Simulation summary

When LaIn (space group Cmcm) is calculated with r2SCAN, the ε<sub>2</sub> at 3 eV excluding the intraband (Drude) term is 7.6 and the ε<sub>2</sub> at 5 eV excluding the intraband (Drude) term is 9.0.
We ran r2SCAN on K2Si2O5 (space group Cc) and found that its Pugh's ratio B/G is 1.35, its longitudinal sound velocity v<sub>L</sub> is 5.63 km s⁻¹, its shear wave velocity is 3.44 km s⁻¹, its mean sound velocity v<sub>m</sub> is 3.79 km s⁻¹, its T<sub>Debye</sub> is 455 K and its glass limit of κ<sub>lat</sub> is 1.1 W m⁻¹ K⁻¹.
When Nb<sub>6</sub>WIr (space group Amm2) is calculated with rev-vdW-DF2, the near-Fermi-level density of states (DOS, window half-width ≈ 0.4 eV) is 0.677 states/eV per atom.
We ran MS2 on lanthanum zirconate pyrochlore and found that its heat of formation is -3.61 eV/atom. In experiments on it, the formation enthalpy is -4102 kJ/mol (powder, 298 K, high-temperature oxide melt drop solution calorimetry).
We ran r2SCAN+U on MnInF<sub>6</sub> (space group P-1) and found that its hole effective mass at 15° from the normal to the bc plane is 1.4 m_0, its effective mass of holes in a direction inclined at 9° to [01−1] is 4.4 m_0 and its effective mass of holes in a direction inclined at 6° to [111] is 5.0 m_0.
When KFeNpN3 (space group P-1) is calculated with r2SCAN shifted to the HSE06 gap, the refractive index in the long-wavelength limit is 2.92, the electronic contribution to the dielectric constant is 8.51, the refractive index at 589 nm is 3.49, the optical birefringence (λ → ∞) is 1.242, the birefringence (λ = 589 nm) is 2.112 and the direct optical absorption onset E<sub>onset</sub> at 1 μm⁻¹ is 0.98 eV.
When RbLiRhF<sub>6</sub> (space group P312) is calculated with LDA, the magnetization M is 0.11 Bohr magnetons per atom.
When the (0001) face of Ba<sub>3</sub>FeN<sub>3</sub> (space group P6<sub>3</sub>/m) (outermost layer Ba<sub>3</sub>FeN<sub>3</sub>, subsurface Ba<sub>3</sub>FeN<sub>3</sub>, from the bulk band edges) is calculated with r2SCAN, the surface ionization potential is 2.15 eV.
We ran r2SCAN on La<sub>2</sub>ScSn (space group P4/mmm) and found that its ε<sub>2</sub> at 3 eV excluding the intraband (Drude) term is 12 and its ε<sub>2</sub> at 5 eV excluding the intraband (Drude) term is 7.7.
When In<sub>6</sub>Ga<sub>2</sub>P<sub>2</sub>As<sub>5</sub>Te (space group Cm) (dopants on nearby sites) is calculated with r2SCAN, the minimum distance between the two tellurium atoms is 4.060 angstrom.
We ran r2SCAN on TaIr<sub>2</sub>Al<sub>5</sub> (space group I4/mmm) (at the lattice parameters of TaCo<sub>2</sub>Al<sub>5</sub>) and found that its near-Fermi-level density of states (DOS, window half-width ≈ 0.2 eV) is 0.124 states/eV per atom, its G<sub>VRH</sub> is 147.8 GPa, its Young's modulus (Voigt–Reuss–Hill average) is 372.2 GPa, its C<sub>11</sub> is 442.2 GPa, its C<sub>12</sub> is 185.6 GPa and its C<sub>13</sub> is 177.3 GPa.
We ran r2SCAN on alpha-aluminium fluoride (space group R-3c) and found that its average Bader charge of Al is 2.66 e and its average Bader charge of F is -0.89 e.
We ran r2SCAN on Y<sub>2</sub>Al<sub>3</sub> (space group Immm) and found that its site-resolved magnetic moment (Y) is 0.17 Bohr magnetons.
We ran r2SCAN+rVV10 on Pt(100) (Fm-3m)/LaSb(100) (Fm-3m), fit 2 and found that its ideal work of separation is 3.06 J/m^2, its closest atomic contact across the interface is 2.61 angstrom and its work function difference (Pt minus LaSb) is 1.85 eV.
When FrCrMo<sub>2</sub>O<sub>8</sub> (space group P-3m1) is calculated with r2SCAN+U shifted to the HSE06 gap, the direct optical absorption onset E<sub>onset</sub> at 1 μm⁻¹ is 4.48 eV, the calculated absorption onset relative to the band gap is 0.29 eV, the direct optical absorption onset E<sub>onset</sub> at 10 μm⁻¹ is 4.95 eV, the coefficient of direct absorption for 589 nm light is 0.00 per μm and the limiting efficiency of a 0.5-micrometre-thick solar cell based on the direct absorption spectrum is 0.0 %.
When titanium replacing germanium in inverse Heusler Fe<sub>2</sub>CoGe (1 in every 8 substituted) is calculated with PBEsol, the substitutional energy is -0.26 eV.
When MgAg5 (space group Cmmm) is calculated with r2SCAN, the mean Mg Bader volume is 6.2 Å3 and the mean Ag Bader volume is 19.6 Å3.
When amorphous Al<sub>0.55</sub>Ca<sub>0.26</sub>Si<sub>0.19</sub>O<sub>1.47</sub> is calculated with r2SCAN+rVV10 (remark: a learned potential made the glass), the Cahill-Watson-Pohl minimum thermal conductivity at T = 300 K is 1.2 W m⁻¹ K⁻¹, the Cahill minimum lattice thermal conductivity κ<sub>min</sub> at high temperature is 1.4 W m⁻¹ K⁻¹, the compressional wave velocity is 6.45 km s⁻¹ and the transverse acoustic velocity is 3.62 km s⁻¹.
We ran r2SCAN+rVV10 on Cs2CaThTe4 (space group P2/m) (at 300 K) and found that its lattice thermal conductivity is 1.5 W m⁻¹ K⁻¹, its phonon thermal conductivity of the isotopically pure crystal is 1.5 W m⁻¹ K⁻¹, its lattice thermal conductivity κ<sub>L</sub> for 100 nm grains is 1.1 W m⁻¹ K⁻¹, its lattice thermal diffusivity α<sub>L</sub> is 1.5 mm²/s, its isochoric heat capacity per unit volume is 0.99 MJ/(m³ K) and its specific-heat-weighted anharmonic phonon linewidth in percent of frequency is 1.9.
We ran r2SCAN+rVV10 with HSE06 band edges on the palladium self-interstitial in palladium iodate (space group Pbca) and found that its number of unpaired electrons per defect of charge +2 is 0.00, its number of unpaired electrons per defect of charge +1 is 1, its number of unpaired electrons per defect of charge 0 is 0.00 and its number of unpaired electrons per defect of charge -1 is 1.
We ran r2SCAN+rVV10 shifted to the HSE06 gap on Rb2MnP2S6 (space group P21/c) and found that its direct optical absorption onset E<sub>onset</sub> at 1 μm⁻¹ is 3.64 eV, its calculated absorption onset relative to the band gap is 0.20 eV, its direct optical absorption onset E<sub>onset</sub> at 10 μm⁻¹ is 4.02 eV, its coefficient of direct absorption for 589 nm light is 0.00 per μm and its limiting efficiency of a 0.5-micrometre-thick solar cell based on the direct absorption spectrum is 0.9 %.
When BaMoO<sub>3</sub>(SeO<sub>3</sub>) (space group P2<sub>1</sub>/c) is calculated with r2SCAN, the single-crystal elastic constant C44 is 42.1 GPa, the single-crystal elastic constant C55 is 20.6 GPa, the single-crystal elastic constant C66 is 25.3 GPa, the single-crystal elastic constant C15 is 1.8 GPa, the single-crystal elastic constant C25 is -0.8 GPa and the single-crystal elastic constant C35 is -1.8 GPa.
When a self-trapped hole in barium fluorosilicate (space group R-3m) is calculated with r2SCAN, the self-trapping energy is 1.35 eV, the level position above the VBM is 3.75 eV and the lattice deformation energy is 2.40 eV.
We ran HSE06+BSE on C<sub>7</sub>H<sub>5</sub>F<sub>2</sub>NO (space group P2<sub>1</sub>) (pressure: 2 GPa) and found that its binding energy of the lowest Q = 0 exciton is 2.003 eV, its energy of the lowest optically active exciton is 3.859 eV and its 589 nm refractive index with excitonic contributions included is 1.915.